According to r2SCAN meta-GGA, CdZn3Te4 in #115 (biaxially strained by -0.8% in the (001) plane) has a static dielectric constant κ of 10.6.
According to DFT (PBEsol), RbCsK3F5 in Cm has a static dielectric constant κ of 7.7.
At the r2SCAN meta-GGA level, indium β-alumina (InAl11O17) shows a static dielectric constant κ of 14.5.
According to r2SCAN meta-GGA, CaAg2Se2 in P-3m1 (remark: doubtful) has a static dielectric constant κ of 15.0.
At the r2SCAN meta-GGA level, orthorhombic magnesium silicon nitride shows a static dielectric constant κ of 8.3. Experimentally, it has a static permittivity of 9.5 (powder).
According to r²SCAN and r²SCAN+rVV10, CaSO4·2H2O in C2/c has a static dielectric constant κ of 6.5. When CaSO4·2H2O (C2/c) is measured, the static permittivity is 5.1 (298 K, component 11).
According to DFT (PBEsol), Mg2CdZn2Se5 in #160 (biaxially strained by +1.5% in the (0001) plane) (remark: doubtful) has a static dielectric constant κ of 9.6.
According to r²SCAN+U and HSE06, CrPuO3 in Pnma has a static dielectric constant κ of 21.4.
At the DFT (PBEsol) level, PoAlGaS4 in I-4 shows a static dielectric constant κ of 12.9.
According to r²SCAN+U and HSE06, FeCrO4F in C2/c has a static dielectric constant κ of 12.4.
According to r2SCAN meta-GGA, CaScO(AsO4) in #15 has a static dielectric constant κ of 15.1.
According to r2SCAN meta-GGA, MgWO4 in Pbcn has a static dielectric constant κ of 14.2. When MgWO4 (P2/c) is measured, the static permittivity is 18 (298 K, eps22 component, 5-500 kHz).
According to r²SCAN+U and HSE06, NiV2Te2O10 in #2 has a static dielectric constant κ of 22.3.
According to r²SCAN+U, with HSE06's ε∞, MnTiO4 in Pmc21 has a static dielectric constant κ of 24.8.
At the r²SCAN and HSE06 level, Pr2Fe2O3S2 in #139 shows a static dielectric constant κ of 24.1.
At the DFT (PBEsol) level, Mg3Zn4O7 in #160 (biaxially strained by +2% in the (0001) plane) (remark: doubtful) shows a static dielectric constant κ of 8.6.
According to r2SCAN meta-GGA, K2HfTeO6 in #225 (under uniaxial strain of +2.4% in the [001] direction, other dimensions fixed) (remark: doubtful: two programs disagree under PBEsol) has a static dielectric constant κ of 18.8.
At the r²SCAN and HSE06 level, AgCuMgF6 in #163 shows a static dielectric constant κ of 10.7.
According to DFT (PBEsol), bixbyite indium sesquioxide in #206 ((111)-plane biaxial strain: +3%, cell clamped out of plane) (remark: doubtful) has a static dielectric constant κ of 13.2.
At the r²SCAN and r²SCAN+rVV10 level, As2TeSe2 in R3m shows a static dielectric constant κ of 699.0.
At the DFT (PBEsol) level, FrAg3S2 in C2/m shows a static dielectric constant κ of 7.4.
At the r²SCAN and r²SCAN+rVV10 level, titanium(IV) fluoride in #2 shows a static dielectric constant κ of 5.9.
According to DFT (PBEsol), Zn3SeTe2 in #186 (remark: doubtful) has a static dielectric constant κ of 11.1.
According to r²SCAN and r²SCAN+rVV10, RhTeCl in C2/m has a static dielectric constant κ of 13.3.
At the r²SCAN and r²SCAN+rVV10 level, KTcCl3 in #15 shows a static dielectric constant κ of 8.7.
According to r²SCAN+U and HSE06, NaFe2(HPO4)(PO4) in #2 has a static dielectric constant κ of 6.6.